Simulation summary

Crystal  Symmetry  Case  Theory  Remark  Result  lab value
B2Na2O6Pt  R-3  -  r²SCAN shifted to the HSE06 gap  -  direct absorption onset at α = 1 μm⁻¹ 4.06 eV; calculated onset energy in excess of the band gap E_g 0.15 eV; direct absorption onset at α = 10 μm⁻¹ 4.23 eV; absorption coefficient at 589 nm from direct transitions 0.00 per μm; ideal PCE at 0.5 μm absorber thickness (direct transitions only) 0.0 %  -
Mg substituting for Ga at the Pt(110)/β-Ga2O3(100) interface  -  impurity sheet density 1.89×10¹⁴ cm⁻²  HSE06 hybrid DFT  a lone dopant may differ; an idealized interface; the same calculation in r2SCAN failed its lab check on Si and Ge  n-type Schottky barrier Φ_Bn 1.79 eV; hole barrier height 2.40 eV  -
P63/mmc SrIn2P2(0001) on Fd-3m Ge(111)  -  -  r²SCAN+rVV10  -  work of separation 2.93 J/m2; minimum interfacial distance 2.62 Å; interfacial dipole shift -0.745 eV  -
CsHoK2O8P2  P-3m1  K on the Ho site  r²SCAN with HSE06 band edges  further charges may be stable  luminescence band width at 300 K for capture of an electron by the defect with charge -1 0.88 eV  -
MoTe2  P-6m2  -  r²SCAN+rVV10  -  energy above the ground-state hull 8 meV atom⁻¹; cohesive energy per atom 3.97 eV per atom; mass per unit volume 7.46 g cm⁻³; spin-orbit-corrected formation energy per atom -0.289 eV per atom  MoTe2 (P21/m): formation enthalpy = -84 kJ/mol, or -0.2902 eV/atom (powder, 298.15 K, quoted from O'Hare and Hope); MoTe2 (P63/mmc): cohesive energy = 4.05 eV per atom (heats of formation), density = 7.7 g/cm³
Li8N2Se  I41md  Se on the N site  DD-RSH-CAM  -  (1+/0) defect level above the top of the valence band 3.72 eV; (1+/0) defect level below the bottom of the conduction band 0.01 eV  -
(Fe0.25Rh0.75)2O3  R-3c  chemically disordered alloy  HSE06 hybrid DFT  -  calculated band gap 2.18 eV  -
GeS3Si  P21/c  S-site N, 4e site (0.22, 0.53, 0.44)  HSE06 hybrid DFT  -  (1+/0) defect level above the top of the valence band 0.42 eV; (1+/0) defect level below the bottom of the conduction band 2.48 eV; (0/1−) defect level above the top of the valence band 0.76 eV; (0/1−) defect level below the bottom of the conduction band 2.14 eV  -